Mg2Ni3O8 (100) in C2/m, monoclinic (no spin) was studied in r²SCAN+U, where its γ_surf equals 0.88 J/m^2. CsKAuH3 in P63/mmc was studied in DFT-r2SCAN, where its energy above the convex hull equals 45 meV atom⁻¹, its E_coh per atom equals 2.27 eV/atom, its density equals 4.56 g/cc and its energy of formation including the spin-orbit interaction equals -0.277 eV/atom. Sr4SnS5 in I4, tetragonal was studied in r²SCAN+rVV10 and r²SCAN, where its Fröhlich coupling constant α for holes equals 3.81, its E_bind of the hole polaron equals 112 meV and its effective longitudinal optical phonon frequency equals 28 meV. RbNp2F11 in Ibam, orthorhombic was studied in DFT-r2SCAN, where its Np-site μ_spin magnitude (incl. SOC) equals 1.63 μ_B. In the lab, unstrained SnO2 (tetragonal, P42/mnm) shows a band gap of 3.6 eV. Within DFT-HSE06, tin dioxide (SnO2) in Fd-3m, cubic (-3.6% uniaxial strain along [110], other dimensions held) is found to have a calculated direct gap Eg,dir of 3.822 eV, a total energy per atom referenced to zero strain of 12.83 meV atom⁻¹ and a uniaxial normal stress (compression negative) of -7.471 GPa. C4H16Br3CeO4 in P-1 was studied in r²SCAN+rVV10 shifted to the HSE06 gap, where its photon energy at which the direct absorption coefficient reaches 1 μm⁻¹ equals 6.70 eV, its calculated energy difference ΔE (absorption onset minus band gap) equals 2.03 eV, its photon energy at which the direct absorption coefficient reaches 10 μm⁻¹ equals 7.68 eV, its linear absorption coefficient (direct transitions, 589 nm) equals 0.00 per μm and its ideal solar cell efficiency η (thickness L = 0.5 μm, direct absorption) equals 0.0 %. Within r²SCAN + SOC, CaB2O(OH)6·2H2O in P-1 is found to have a VB spin splitting of 0.00 meV, a VB spin-splitting coefficient α of 0.00 eV Å, a spin splitting of the conduction band of 0.00 meV and a conduction-band spin-splitting constant α of 0.00 eV Å. Ir3Ge7-type molybdenum antimonide was studied in DFT-PBEsol, where its heat of formation equals -0.06 eV/atom. Within r²SCAN+rVV10 shifted to the HSE06 gap, C4H10Cl2GaN in P21/c is found to have a refractive index n (λ → ∞) of 1.63, an electronic dielectric constant of 2.65, an optical constant n at 589 nm of 1.64, an optical anisotropy Δn in the long-wavelength limit of 0.045, an optical birefringence at 589 nm of 0.048 and an Abbe's number of 53. A F substitutional on Se in W3Se4S2 in P-6m2, hexagonal (site 2g at 0 0 0.4, in the growth that favours it most) was studied in r²SCAN+rVV10 with HSE06 band edges (remark: further charges may be stable; The perfect crystal gains by a distortion that a defect or a carrier set off in another calculation, so it is probably unstable at 0 K, and these numbers are for the undistorted form), where its charge-state +1 formation energy (EF at the VB maximum) equals 0.88 eV and its charge-state -1 formation energy (EF at the VB maximum) equals 3.39 eV. melt-quenched amorphous Ge14Sb33Te53 was studied in r²SCAN+rVV10 (remark: a learned potential made the glass), where its harmonic specific heat at 500 K equals 0.210 J/(g K) and its harmonic specific heat at 600 K equals 0.210 J/(g K). In the lab, CuSCN (Pbca) shows a volume of 16.53 Å³/atom (diffraction). Within DFT-r2SCAN, hexagonal beta-copper(I) thiocyanate is found to have an atomic volume of 17.0 Å^3/atom. IrAu2Sn6 in Immm, orthorhombic was studied in DFT-r2SCAN, where its hyperbolic window width equals 0.00 eV and its average interband dielectric loss factor ε″ over the 800–2500 nm band equals 38. ordered Mo0.625W0.375 in Cmmm, orthorhombic was studied in DFT-r2SCAN, where its DOS near EF (about ±0.2 eV) equals 0.450 states/eV per atom. Within r²SCAN with HSE06 band edges, a Cr substitutional on Ag in silver metasilicate (Ag2SiO3) in P212121, orthorhombic (site 4a at 0.1 0.13 0.62) (remark: further charges may be stable) is found to have an E(+2/+1) - E_VBM of 1.04 eV and an E_CBM - E(+2/+1) of 0.98 eV. MgZnAsBr in P-3m1, trigonal was studied in DFT-r2SCAN, where its density equals 4.46 g/cc, its energy above the lowest-energy combination of other phases equals 16 meV atom⁻¹ and its E_coh per atom equals 2.74 eV/atom. Mg2TiFeRh4 in P4/mmm, tetragonal was studied in r²SCAN + SOC, where its orbital moment μL of Ti for spins parallel to the c axis equals -0.004 μ_B and its orbital moment μL of Ti for spins parallel to the a axis equals -0.006 μ_B. Within r²SCAN+SOC, Ga2AlPSb2 in P3m1, trigonal (+1.5% uniaxial strain along [1-100], other dimensions held) is found to have a DOS near EF (about ±0.2 eV) of 0.027 states/eV per atom. Within DFT-r2SCAN, HfZrO4 in P-4m2 is found to have a specific heat at constant volume at 298 K of 0.339 J/(g K). K2Hg2HfI6 in C2/m, monoclinic was studied in r²SCAN+rVV10, where its heat of formation equals -1.00 eV/atom. Within DFT-PBEsol, BaPdPt2O6 in Cmmm, orthorhombic is found to have a lowest ω_opt(Γ) (< 0 if imaginary) of 73.25 cm-1. Sc2GaN in R-3m was studied in DFT-r2SCAN, where its bulk elastic modulus equals 117 GPa. When BaWO4 (I41/a) is measured, the refractive index is 1.84. Within r²SCAN shifted to the HSE06 gap, barium tungstate (BaWO4) in P21/m, monoclinic is found to have a refractive index n (λ → ∞) of 2.08, an electronic dielectric constant of 4.31, an optical constant n at 589 nm of 2.13, an optical anisotropy Δn in the long-wavelength limit of 0.152, an optical birefringence at 589 nm of 0.174 and an Abbe's number of 26. Within DFT-r2SCAN, a Ti5Sn3/Ge(001) Schottky contact is found to have an areal energy density of the interface of 0.23 J/m^2.